| Element | First ionization potential (eV) |
|---|---|
| fluorine (F) | 17.42 |
| neon (Ne) | 21.56 |
| sodium (Na) | 5.14 |
| magnesium (Mg) | 7.65 |